PET-OMAD-S (machine-learned potential) predicts that ordered Al0.5In0.5Sb (space group P-4m2, tetragonal) has an average linear thermal expansion coefficient at 300 K of 1.252 ppm/K, a thermodynamic Grüneisen parameter γ_th at 300 K of 0.141, a heat capacity at 300 K under constant pressure of 47.08 J/(mol K) and an entropy at 298.15 K of 77.36 J/(mol K).

Experimentally, AlSb (F-43m) has a linear thermal expansion coefficient of 4 10⁻⁶/K (cubic), a Grüneisen parameter of 0.6 (high-temperature value, thermal expansion), a heat capacity of 47 J/(mol K) (298 K) and a standard entropy of 65 J/(mol K) (zincblende, 298.15 K). GGA-PBEsol gives AlSb (space group F-43m) an average linear thermal expansion coefficient at 300 K of 3.958 ppm/K, a thermodynamic Grüneisen parameter γ_th at 300 K of 0.497, a heat capacity at 300 K under constant pressure of 45.64 J/(mol K) and an entropy at 298.15 K of 66.54 J/(mol K).

In the lab, ZrN (Fm-3m) shows a linear thermal expansion coefficient of 7.24 10⁻⁶/K (293 to 1373 K, porosity 4.4%), a heat capacity of 40.4 J/(mol K) (298 K) and a standard entropy of 9.29 cal/(mol K) (S(298.15 K) - S(0 K)). PET-OMAD-S (machine-learned potential) gives rock-salt zirconium(III) nitride (ZrN) (space group Fm-3m, cubic) an average linear thermal expansion coefficient at 300 K of 6.854 ppm/K, a thermodynamic Grüneisen parameter γ_th at 300 K of 1.790, a heat capacity at 300 K under constant pressure of 39.54 J/(mol K) and an entropy at 298.15 K of 38.02 J/(mol K).

PET-OMAD-S (machine-learned potential) gives B2 CdSc (space group Pm-3m, cubic) an average linear thermal expansion coefficient at 300 K of 13.92 ppm/K, a thermodynamic Grüneisen parameter γ_th at 300 K of 1.543, a heat capacity at 300 K under constant pressure of 48.98 J/(mol K) and an entropy at 298.15 K of 79.72 J/(mol K).

GGA-PBEsol predicts that rock-salt yttrium monosulphide (YS) has an average linear thermal expansion coefficient at 300 K of 11.17 ppm/K, a thermodynamic Grüneisen parameter γ_th at 300 K of 1.855, a heat capacity at 300 K under constant pressure of 46.98 J/(mol K) and an entropy at 298.15 K of 59.32 J/(mol K).

Experimentally, ZnSe (F-43m) has a linear thermal expansion coefficient of 7 10⁻⁶/K (cubic), a Grüneisen parameter of 0 (zincblende, low-temperature limit, from thermal expansion), a heat capacity of 49 J/(mol K) (polycrystal, CVD) and a standard entropy of 16.8 cal/(mol K) (298 K). GGA-PBE predicts that zinc-blende ZnSe (space group F-43m) has an average linear thermal expansion coefficient at 300 K of 8.695 ppm/K, a thermodynamic Grüneisen parameter γ_th at 300 K of 0.885, a heat capacity at 300 K under constant pressure of 47.88 J/(mol K) and an entropy at 298.15 K of 74.42 J/(mol K).

PET-OMAD-S (machine-learned potential) gives rock-salt lutetium(III) nitride (LuN) an average linear thermal expansion coefficient at 300 K of 19.98 ppm/K, a thermodynamic Grüneisen parameter γ_th at 300 K of 3.403, a heat capacity at 300 K under constant pressure of 43.92 J/(mol K) and an entropy at 298.15 K of 49.04 J/(mol K).

PET-OMAD-S (machine-learned potential) gives BiAgMg (space group F-43m, cubic) an average linear thermal expansion coefficient at 300 K of 21.55 ppm/K, a thermodynamic Grüneisen parameter γ_th at 300 K of 2.068, a heat capacity at 300 K under constant pressure of 75.69 J/(mol K) and an entropy at 298.15 K of 132.93 J/(mol K).

Measurements on BaO (Fm-3m) find a linear thermal expansion coefficient of 12.8 10⁻⁶/K, a Grüneisen parameter of 1.56, a heat capacity of 47.8 J/(mol K) (298 K) and a standard entropy of 70.42 J/(mol K) (298 K). PET-OMAD-S (machine-learned potential) predicts that NaCl-type baria (BaO) has an average linear thermal expansion coefficient at 300 K of 17.81 ppm/K, a thermodynamic Grüneisen parameter γ_th at 300 K of 2.063, a heat capacity at 300 K under constant pressure of 48.70 J/(mol K) and an entropy at 298.15 K of 74.84 J/(mol K).

Experiment gives PbSe (Fm-3m) at ambient pressure a heat capacity of 50.2 J/(mol K) and a standard entropy of 102.5 J/(mol K) (298 K). Experiment gives PbSe (NaCl type, Fm-3m) at ambient pressure a Grüneisen parameter of 1.65. Experiment gives PbSe (cubic, Fm-3m) at ambient pressure a linear thermal expansion coefficient of 19.4 10⁻⁶/K (300 K). PET-OMAD-S (machine-learned potential) predicts that rock-salt lead monoselenide (PbSe) (space group Fm-3m, cubic) (at 4 GPa) has an average linear thermal expansion coefficient at 300 K of 15.42 ppm/K, a thermodynamic Grüneisen parameter γ_th at 300 K of 2.003, a heat capacity at 300 K under constant pressure of 50.32 J/(mol K) and an entropy at 298.15 K of 97.68 J/(mol K).

In experiments on RbCl (Fm-3m), the linear thermal expansion coefficient is 38.13 10⁻⁶/K (powder, 293 to 463 K, X-ray diffraction), the Grüneisen parameter is 1.439 (rock salt, 298 K), the heat capacity is 52.38 J/(mol K) (298 K) and the standard entropy is 95.9 J/(mol K) (298 K). PET-OMAD-S (machine-learned potential) gives rock-salt RbCl (space group Fm-3m) an average linear thermal expansion coefficient at 300 K of 37.78 ppm/K, a thermodynamic Grüneisen parameter γ_th at 300 K of 1.581, a heat capacity at 300 K under constant pressure of 51.66 J/(mol K) and an entropy at 298.15 K of 95.94 J/(mol K).

PET-OMAD-S (machine-learned potential) predicts that ScNi2Si2 (space group Fmmm) has an average linear thermal expansion coefficient at 300 K of 10.51 ppm/K, a thermodynamic Grüneisen parameter γ_th at 300 K of 1.718, a heat capacity at 300 K under constant pressure of 110.80 J/(mol K) and an entropy at 298.15 K of 122.95 J/(mol K).

In experiments on LiCl (Fm-3m) at ambient pressure, the linear thermal expansion coefficient is 43.7 10⁻⁶/K (295 K, compiled room-temperature measurements), the heat capacity is 12 cal/(mol K) (298 K) and the standard entropy is 59.3 J/(mol K) (298.15 K, evaluated compilation). In experiments on LiCl (rock salt, Fm-3m) at ambient pressure, the Grüneisen parameter is 1.821 (295 K). PET-OMAD-S (machine-learned potential) gives rock-salt LiCl (space group Fm-3m) (at 2.5 GPa) an average linear thermal expansion coefficient at 300 K of 24.82 ppm/K, a thermodynamic Grüneisen parameter γ_th at 300 K of 1.337, a heat capacity at 300 K under constant pressure of 46.52 J/(mol K) and an entropy at 298.15 K of 53.88 J/(mol K).

In experiments on CaSe (Fm-3m), the heat capacity is 48.1 J/(mol K) (B1, 298.15 K) and the standard entropy is 67 J/(mol K) (B1, 298.15 K). PET-OMAD-S (machine-learned potential) gives rock-salt calcium monoselenide (CaSe) (space group Fm-3m, cubic) an average linear thermal expansion coefficient at 300 K of 15.14 ppm/K, a thermodynamic Grüneisen parameter γ_th at 300 K of 1.405, a heat capacity at 300 K under constant pressure of 48.54 J/(mol K) and an entropy at 298.15 K of 70.62 J/(mol K).

Experimentally, Nb (Im-3m) at ambient pressure has a Grüneisen parameter of 1.7. Experimentally, Nb (bcc, Im-3m) at ambient pressure has a linear thermal expansion coefficient of 7.1 10⁻⁶/K (298 K), a heat capacity of 24.6 J/(mol K) and a standard entropy of 36.5 J/(mol K) (298 K, marked uncertain). GGA-PBEsol predicts that Nb (space group Im-3m) (at 8 GPa) has an average linear thermal expansion coefficient at 300 K of 6.089 ppm/K, a thermodynamic Grüneisen parameter γ_th at 300 K of 1.583, a heat capacity at 300 K under constant pressure of 24.81 J/(mol K) and an entropy at 298.15 K of 33.92 J/(mol K).

GGA-PBEsol gives ordered Mg0.25Zn0.75O (space group Pm-3m, cubic) an average linear thermal expansion coefficient at 300 K of 12.87 ppm/K, a thermodynamic Grüneisen parameter γ_th at 300 K of 1.943, a heat capacity at 300 K under constant pressure of 42.74 J/(mol K) and an entropy at 298.15 K of 42.74 J/(mol K).

In experiments on CuGaTe2 (I-42d), the linear thermal expansion coefficient is 6.9 10⁻⁶/K (chalcopyrite, 300 K). GGA-PBEsol gives chalcopyrite copper gallium ditelluride (CuGaTe2) an average linear thermal expansion coefficient at 300 K of 8.259 ppm/K, a thermodynamic Grüneisen parameter γ_th at 300 K of 0.929, a heat capacity at 300 K under constant pressure of 96.52 J/(mol K) and an entropy at 298.15 K of 161.08 J/(mol K).

Experiment gives Mg2Sn (Fm-3m) a linear thermal expansion coefficient of 15 10⁻⁶/K (293 K), a Grüneisen parameter of 1.27 (high-temperature value, thermal expansion), a heat capacity of 72.5 J/(mol K) (300 K) and a standard entropy of 101.5 J/(mol K) (298 K). PET-OMAD-S (machine-learned potential) gives antifluorite dimagnesium stannide (Mg2Sn) (space group Fm-3m, cubic) an average linear thermal expansion coefficient at 300 K of 17.34 ppm/K, a thermodynamic Grüneisen parameter γ_th at 300 K of 1.438, a heat capacity at 300 K under constant pressure of 72.57 J/(mol K) and an entropy at 298.15 K of 108.21 J/(mol K).

In experiments on Pd (Fm-3m), the linear thermal expansion coefficient is 11.6 10⁻⁶/K (fcc, 293 to 373 K), the Grüneisen parameter is 2.26, the heat capacity is 25.9 J/(mol K) (273 to 373 K, 99.5% purity) and the standard entropy is 37.6 J/(mol K) (298.15 K, evaluated compilation). PET-OMAD-S (machine-learned potential) gives face-centered cubic palladium (Pd) an average linear thermal expansion coefficient at 300 K of 13.08 ppm/K, a thermodynamic Grüneisen parameter γ_th at 300 K of 2.968, a heat capacity at 300 K under constant pressure of 24.66 J/(mol K) and an entropy at 298.15 K of 35.53 J/(mol K).

GGA-PBEsol predicts that ordered Zr0.5Ti0.5N (space group P4/mmm, tetragonal) has an average linear thermal expansion coefficient at 300 K of 6.829 ppm/K, a thermodynamic Grüneisen parameter γ_th at 300 K of 1.869, a heat capacity at 300 K under constant pressure of 39.56 J/(mol K) and an entropy at 298.15 K of 35.64 J/(mol K).

Experimentally, GaSb (F-43m) has a linear thermal expansion coefficient of 6.1 10⁻⁶/K (cubic, single crystal, 300 K), a Grüneisen parameter of 0.75 (high-temperature value, thermal expansion), a heat capacity of 11.6 cal/(mol K) (298 K, calorimetry) and a standard entropy of 77.36 J/(mol K) (298 K). GGA-PBEsol predicts that zinc-blende gallium(III) antimonide (GaSb) has an average linear thermal expansion coefficient at 300 K of 6.479 ppm/K, a thermodynamic Grüneisen parameter γ_th at 300 K of 0.730, a heat capacity at 300 K under constant pressure of 47.80 J/(mol K) and an entropy at 298.15 K of 77.32 J/(mol K).

In the lab, KF (Fm-3m) shows a linear thermal expansion coefficient of 31.4 10⁻⁶/K (cubic), a Grüneisen parameter of 1.48 (expansion), a heat capacity of 48.4 J/(mol K) (273 K) and a standard entropy of 66.6 J/(mol K) (298 K). DFT-LDA predicts that B1 potassium fluoride (KF) has an average linear thermal expansion coefficient at 300 K of 25.43 ppm/K, a thermodynamic Grüneisen parameter γ_th at 300 K of 1.515, a heat capacity at 300 K under constant pressure of 48.24 J/(mol K) and an entropy at 298.15 K of 61.92 J/(mol K).

GGA-PBEsol predicts that Hg4TeS3 (space group P-43m) has an average linear thermal expansion coefficient at 300 K of 3.151 ppm/K, a thermodynamic Grüneisen parameter γ_th at 300 K of 0.358, a heat capacity at 300 K under constant pressure of 190.72 J/(mol K) and an entropy at 298.15 K of 374.32 J/(mol K).

Measurements on TiN (Fm-3m) find a linear thermal expansion coefficient of 9 10⁻⁶/K (rocksalt), a heat capacity of 36.2 J/(mol K) and a standard entropy of 30.3 J/(mol K) (cubic, 298 K). GGA-PBEsol gives rock-salt titanium(III) nitride (TiN) an average linear thermal expansion coefficient at 300 K of 6.749 ppm/K, a thermodynamic Grüneisen parameter γ_th at 300 K of 1.845, a heat capacity at 300 K under constant pressure of 37.42 J/(mol K) and an entropy at 298.15 K of 29.96 J/(mol K).